CaPbTe2 (P4/mmm); DFT (PBEsol); K_0 43 GPa
Al1 H1 Si1 Sr1 (P3m1), -2.25% (0001) biaxial strain; GW (G₀W₀@PBE); computed energy band gap 1.06 eV [measured: unstrained Al1 H1 Si1 Sr1 (P3m1): band gap = 0.63 eV (powder, optical absorption)]
iron(II) chloride (Pnnm); a study of an altermagnet's splitting in HSE06 (with r2SCAN+U's k-mesh correction) (remark: from a coarse k-mesh); mean AM spin splitting at the HSE06 level 0.039 eV
cubic SrF2 (Fm-3m), at 10 GPa; DFT (PBE) (remark: doubtful); direction-averaged hole mass m_h (harmonic mean) 2.082 m_e
Er1 O6 Sc3 (Ibca); r2SCAN meta-GGA (remark: without LO-TO splitting); highest phonon wavenumber at q = 0 (without LO–TO splitting) 661 1/cm
Li2 Si1 Te4 Zn1 (I-42m); HSE06 hybrid DFT; net spin moment 0.00 μB/atom
Br3 Cs2 I3 Mg2 (P-6m2), V_Mg^{0}, 30 atoms/cell; DFT (PBEsol); total spin moment m_s of the cell 2 Bohr magnetons; highest spin moment of any atom 0.258 Bohr magnetons
Lu1 O7 Sc1 Si2 (C2), V_O^{0} (site 3 of 4), 33 atoms/cell; DFT (PBE); computed maximum gap around the Fermi energy 3.742 eV; computed highest occupied to lowest unoccupied eigenvalue gap 3.742 eV
Ba1 Pd1 Sr1 (P2_13); r2SCAN+rVV10; cell volume per atom 38.0 Å3/atom
Ag1 Cs1 Se1 (Cmcm); DFT (PBE); cell volume per atom 39.0 Å3/atom
potassium metaborate (R-3c); r2SCAN meta-GGA; electronic part of the relative permittivity (ε_el) 2.35
In4Te2SeS, sheet, -1.5% uniaxial strain along a shortest lattice vector; DFT (PBE) (remark: doubtful); VBM depth below vacuum 5.19 eV
B2 Mg1 O6 Pb1 (R-3), start: r²SCAN; G₀W₀@r2SCAN; G0W0-corrected r2SCAN minimum direct band gap 4.60 eV; minimum direct gap minus fundamental gap from G0W0 on top of r2SCAN 0.25 eV
L12 lanthanum tristannide (Pm-3m); r2SCAN meta-GGA; cell volume per atom 27.7 Å3/atom [measured: volume = 27.17 Å³/atom (diffraction)]
ordered Mg0.75Zn0.25O (I4/mmm), +1.2% (001) biaxial strain; DFT (PBEsol); C33 294.1 GPa; C44 127.2 GPa; strain energy 2.105 meV per atom; mean in-plane stress σ_∥ (positive = tensile) 3.373 GPa; VRH Poisson's ratio 0.226; longitudinal sound velocity v_l (polycrystalline) 8.193 km/s
triiron phosphide (Fm-3m); r2SCAN meta-GGA; crystallographic density D_x 7.70 g cm⁻³; energy above the lowest-energy combination of other phases 160 meV per atom; E_coh 4.45 eV/atom; D(E_F) 0.59 per eV per atom [measured: Fe3P (I-4): density = 7.132 g/cm³ (X-ray)]
C1 F1 Hg1 O3 Rb1 (P-6), wavelength: 1064; at 1064 nm, r2SCAN carried to HSE06's gap by Miller's rule; d_eff (1064 nm, best phase-matching direction) 5.44 pm/V; phase-matched figure of merit d_eff²/n³ at 1064 nm 6.117 pm²/V²; powder d_eff (λ = 1064 nm) 4.57 pm/V; d_max at 1064 nm for E(2ω) ∥ E(ω) 6.62 pm/V
Br6 Na3 Sc1 (P2_1/c); HSE06 hybrid DFT; E_f -1.79 eV/atom
Li1 Na1 Se1 (F-43m); DFT (PBEsol); polycrystalline shear wave velocity 2.168 km/s; Θ_D (elastic) 257.1 K
B1 Ir1 La1 (P2_13); DFT (PBE); cell volume per atom 18.1 Å3/atom
SbAsP2 (P1), sheet, 1 layer; SevenNet-l3i5+D3(BJ) (machine-learned potential); energy of cleavage 0.68 J/m^2
rock-salt PbTe (Fm-3m); PET-OMAD-S (machine-learned potential); K_0 40 GPa [measured: bulk modulus = 41.1 GPa (NaCl type, single crystal, 298 K, ultrasonic)]
S1 Te2 Zn3 (I-4m2); PBEsol+D3; lowest zone-centre optic mode frequency (negative when imaginary) 44.30 1/cm
Cl6 Na3 V1 (P2_1/c); r2SCAN meta-GGA; computed minimum direct band gap 0.94 eV